[r2SCAN+rVV10] Fe1 Ge1 Sc1 (#129): density of states within about 0.4 eV of the Fermi level = 0.561 states/eV per atom, spin polarisation near the Fermi level = -37.71 %, largest spin moment on one atom = 2.903 μB [measured: Fe1 Ge1 Sc1 (P-62m): ordered moment = 0.53 μB (for Fe, at 4 K, by neutron diffraction, on a single crystal)]